| Crystal | Space group | System | Method | Remark | Result | measured |
|---|---|---|---|---|---|---|
| glassy Fe65B26Cr9 | - | - | DFT (r2SCAN) | a learned potential made the glass; this method failed its lab check | lattice component of the thermal conductivity at 300 K 0.90 W/(m·K) | - |
| ZrCuSiAs-type LaZnAsO | P4/nmm | - | DD-PBE0 | - | theoretical E_g^dir 1.189 eV | band gap = 1.5 eV (tetragonal ZrCuSiAs-type, quoted from earlier work) |
| K5PuF9 | Cmc2_1 | - | r2SCAN+U | - | heat of formation -3.34 eV atom⁻¹ | - |
| Sr2LaPt(100) surface | P4/nmm | outermost layer Sr2LaPt, subsurface Sr2LaPt | DFT (r2SCAN) | - | vertical relaxation of surface strontium (negative towards the centre of the slab) 0.00 Å; vertical relaxation of surface lanthanum (negative towards the centre of the slab) -0.19 Å; vertical relaxation of surface platinum (negative towards the centre of the slab) -0.13 Å | - |
| TaW | Cm | - | DFT (r2SCAN) | - | electron–phonon coupling constant λ 0.35; share of the total EPC constant due to the three lowest-frequency phonon branches 26 %; SC transition temperature (Tc) 0.00 K; superconducting Tc from anisotropic theory 0.10 K; phonon-enhanced Sommerfeld coefficient 4.2 mJ/(K² mol of formula units); total DOS at the Fermi level (both spins) 0.66 per eV per atom | - |
| NbZn7 | Fm-3m | - | DFT (r2SCAN) | - | EFG V_zz (Nb) 0.00 ×10²¹ V/m² | - |
| V6Mo5Fe | Immm | - | DFT (r2SCAN) | - | bulk modulus B_0 215 GPa | - |
| SnO2 | Fd-3m | - | DFT (r2SCAN) | doubtful | direction-averaged hole mass m_h (harmonic mean) 3.591 m_0 | - |
| CePu2N4 | Fd-3m | - | DFT (r2SCAN) | - | electron density-of-states effective mass 1.1 m_0; conduction band effective density of states N_c at 300 K 2.8e+19 cm^-3; CB1–CB2 separation within the CBM spin channel 0.11 eV; effective mass of holes 1.7 m_0; m_h* (DOS) 2.3 m_0; effective density of states in the valence band at 300 K 8.9e+19 cm^-3 | - |
| barium orthotitanate (Ba2TiO4) | P2_1/c | substitutional Cl on the O site, Wyckoff position 4e at (0.14, 0.68, 0.64) | hybrid DFT (HSE06) | further charges may be stable | ZPL for capture of a valence-band hole (initial charge state 0) 4.29 eV; reorganization energy for hole capture by the q = 0 defect 1.38 eV; mean phonon energy ħω for hole capture at q = 0 56 meV; classical barrier for nonradiative hole capture in charge state 0 1.53 eV; luminescence band maximum for radiative capture of a hole by the defect with charge 0 2.90 eV; full width at half maximum of the emission band at 300 K for hole capture at charge 0 0.73 eV | - |
| Hf2Ti3C4 | C2/m | - | DFT (r2SCAN) | - | elastic shear modulus 153 GPa; Young's modulus of elasticity 366 GPa | - |
| CaSnTeO6 | P312 | - | Boltzmann equation in r2SCAN | - | highest-to-lowest directional ratio of lattice thermal conductivity κ_l at 300 K obtained by solving the BTE with r2SCAN force constants 2.41; worst-direction phonon thermal conductivity k_ph at 300 K (Boltzmann transport, r2SCAN) 5.20 W/(m·K); mean phonon Γ/ω (r2SCAN, 300 K) 0.9 %; mean κ_lat at T = 300 K obtained by solving the phonon Boltzmann equation with r2SCAN force constants 10.10 W/(m·K) | - |
| ThAl12(310) surface | I4/mmm | - | DFT (r2SCAN) | - | E_vac − E_F 4.12 eV | - |
| KSrHgAs | F-43m | - | PET-MAD-S 1.6 (machine-learned potential) | - | frequency of the lowest Γ-point optical mode (negative values denote imaginary frequencies) 54.15 cm^-1 | - |
| Na2Hg2OsO6 | C2/m | - | DFT (r2SCAN) | - | E_above_hull 36 meV per atom; cohesion energy 3.65 eV atom⁻¹; mass density 6.92 g/cm³; formation energy with SOC -1.095 eV atom⁻¹ | - |
| Sc4Ru2ZnSn | R-3m | - | DFT (r2SCAN) | - | L* 73; CIE a* -3; yellowness (b*) -1; chroma (C*_ab) 3 | - |
| Mg6AgIn5 | Cmmm | - | DFT (r2SCAN) | - | elastic constant C11 83.9 GPa; elastic constant C12 30.8 GPa; elastic constant C13 36.3 GPa; elastic constant C22 85.0 GPa; elastic constant C23 35.1 GPa; elastic constant C33 81.7 GPa | - |
| BaLaSe2 | R-3m | - | r2SCAN+rVV10 | - | La quadrupolar coupling magnitude 8.42 MHz; highest pure quadrupole resonance frequency of lanthanum 1.80 MHz; EFG V_zz (Se) -0.16 ×10²¹ V/m²; asymmetry parameter of the electric field gradient at Se 0.00 | - |
| Sr2NiGa5Si | Cmcm | - | DFT (PBEsol) | - | magnetization M 0.00 Bohr magnetons per atom | - |
| C12H32Br2CuO10 | P-1 | - | r2SCAN+rVV10 | - | Cu local moment 0.60 Bohr magnetons; Br local moment 0.09 Bohr magnetons | - |
| RbCoPuCl6 | P312 | - | r2SCAN+U | - | distance between the nearest cobalt and chlorine atoms 2.48 Å; distance between the nearest plutonium and chlorine atoms 2.73 Å; distance between the nearest rubidium and chlorine atoms 3.30 Å | - |
| Ta2Nb5(110) surface | I4/mmm | 4.6 Å thick film | DFT (r2SCAN) | - | average nearest-neighbor distance ⟨d_NN⟩ 2.678 Å; extent of the slab's atomic coordinates along the surface normal 2.234 Å; shortest interatomic contact 2.659 Å | - |
| copper(I) perrhenate (CuReO4) | Cmcm | - | hybrid DFT (HSE06) | - | average volume per atom 18.3 Å^3/atom | - |
| MgGa2Sn | P4/mmm | - | DFT (r2SCAN) | - | Ga 4s orbital occupancy per atom 1.5; barycentre of the filled part of the Ga 4s band referenced to the Fermi energy -5.39 eV; Ga 4p orbital occupancy per atom 2.1; barycentre of the filled part of the Ga 4p band referenced to the Fermi energy -3.77 eV; Sn 5s orbital occupancy per atom 1.5; barycentre of the filled part of the Sn 5s band referenced to the Fermi energy -6.97 eV | - |
| Li2CaCeS4 | P2/m | - | DFT (r2SCAN) | - | distance between the nearest lithium and sulfur atoms 2.66 Å; distance between the nearest cerium and sulfur atoms 2.68 Å; distance between the nearest calcium and sulfur atoms 2.80 Å | - |
| ZnAl2Te3Se | P1 | - | r2SCAN with spin–orbit coupling | - | intrinsic S(900 K) along the σ_max axis -573 μV K⁻¹; intrinsic Seebeck coefficient along the second most conductive axis at 900 K -491 μV K⁻¹; Seebeck coeff. (intrinsic, 3rd most conductive direction, 900 K) -829 μV K⁻¹ | - |
| alumina (Al2O3) | Pnnm | - | r2SCAN shifted to the HSE06 gap | - | refractive index n_a at 589 nm 1.53; RI at 589 nm (along b) 1.54; refractive index at 589 nm for light polarized along c 1.56 | Al2O3 (corundum, R-3c): refractive index = 1.763 (in the basal plane); Al2O3 (phase not stated): refractive index = 1.76 (at 589 nm, along c, hexagonal) |
| TaNi2B4 | Immm | - | DFT (r2SCAN) | - | heat of formation -0.45 eV atom⁻¹ | - |
| NiRhAs6 | C2/m | - | DFT (r2SCAN) | - | Ni 3d orbital occupancy per atom 8.8; barycentre of the filled part of the Ni 3d band referenced to the Fermi energy -3.04 eV; Rh 4d orbital occupancy per atom 8.2; barycentre of the filled part of the Rh 4d band referenced to the Fermi energy -3.63 eV; As 4s orbital occupancy per atom 1.7; barycentre of the filled part of the As 4s band referenced to the Fermi energy -11.59 eV | - |
| Ba5Dy8Zn4O21 | I4/m | - | DFT (r2SCAN) | - | effective mass of holes in the a–b plane 4.9 m_0; c-axis hole effective mass 0.61 m_0 | - |
| MnCoGa2 | P4/mmm | - | r2SCAN with spin–orbit coupling | - | m_L(Co) with spins along the a direction 0.028 Bohr magnetons | - |
| TmNi4In | F-43m | - | DFT (r2SCAN) | - | plasma energy 3.50 eV; rms Fermi velocity ⟨v_F²⟩^(1/2) 2.98 ×10⁵ m/s; product of resistivity and mean free path 12.5 ×10⁻¹⁶ Ω m² | - |